Computed values

Task: estimate the GGA-PBEsol result for IrPtAl$_{2}$ (P4/mmm).
Answer: lowest optical phonon at the zone centre (negative if imaginary) 61.14 cm⁻¹

Task: estimate the r2SCAN+U+rVV10 result for rock-salt lithium bromide (Fm$\bar{3}$m).
Answer: calculated least direct gap 5.92 eV
Experiment gives it a band gap of 7.6 eV (rock salt, mostly low-temperature values).

Q: What does GGA-PBEsol give for dhcp silver (at p = 7.5 GPa)?
A: The volume is 15.8 Å³ per atom.
In the lab, Ag (P63/mmc) at ambient pressure shows a volume of 18.04 Å³/atom (diffraction).

Task: estimate the PET-OMAD-S (machine-learned potential) result for rock-salt yttrium antimonide (Fm$\bar{3}$m).
Answer: volume 28.6 Å³ per atom
In experiments on it, the volume is 29.28 Å³/atom (diffraction).